Calculated properties

Calculations on CaCN<sub>2</sub> (space group R-3m, #166) (+0.75% (0001) biaxial strain) with DFT (PBE) yield a theoretical minimum direct energy gap of 4.419 eV.

Measurements on CeO2 (Fm-3m) find a smallest direct gap of 3.27 eV (cubic fluorite, powder, UV-vis absorption). Calculations on ceria (CeO<sub>2</sub>) (space group Fm-3m, #225) with MS2 yield a theoretical minimum direct energy gap of 2.231 eV.

Experimentally, bulk GaSe (P63/mmc) has a smallest direct gap of 1.97 eV (powder, diffuse reflectance). Calculations on a sheet of beta-GaSe (space group P63/mmc) (2 layers) with HSE06@PBE yield a theoretical minimum direct energy gap of 2.314 eV.

Calculations on SrGaGeH (space group P3m1, #156) (+2% (0001) biaxial strain) with MS2 yield a theoretical minimum direct energy gap of 0.315 eV.

With r2SCAN meta-GGA, we obtain for rorisite (CaFCl) (space group P4/nmm, #129) (-3% (001) biaxial strain) a theoretical minimum direct energy gap of 6.224 eV.

In the lab, unstrained BaFBr (P4/nmm) shows a band gap of 8.3 eV (excitation spectrum threshold). Calculations on matlockite-type BaFBr (space group P4/nmm) (+1.2% uniaxial strain along [110]) with HSE06 hybrid DFT yield a theoretical minimum direct energy gap of 6.067 eV.

In experiments on unstrained Mg2Si (Fm-3m), the smallest direct gap is 2.17 eV. Calculations on Mg2Si (space group Fm-3m) (+2.4% uniaxial strain along [111]) with DFT (PBEsol) (remark: doubtful: the gap is so narrow that the bands may be crossed or inverted) yield a theoretical minimum direct energy gap of 1.655 eV.

With RPBE, we obtain for Zn<sub>3</sub>SSe<sub>2</sub> (space group P6<sub>3</sub>mc, #186) a theoretical minimum direct energy gap of 1.365 eV.

Calculations on TlGa<sub>3</sub>AlAs<sub>5</sub> (space group R3m, #160) with HSE06 hybrid DFT yield a theoretical minimum direct energy gap of 0.282 eV.

Calculations on alpha-LiAlO<sub>2</sub> (space group R-3m, #166) (+1.6% (11-20) biaxial strain) with HSE06@PBE yield a theoretical minimum direct energy gap of 8.034 eV.

Calculations on FeS<sub>2</sub> (space group Pa-3, #205) (fixed RuS<sub>2</sub> cell) with HSE06 hybrid DFT (remark: doubtful) yield a theoretical minimum direct energy gap of 2.168 eV.

Calculations on BeWO<sub>4</sub> (space group F-43m, #216) with SCAN yield a theoretical minimum direct energy gap of 5.398 eV.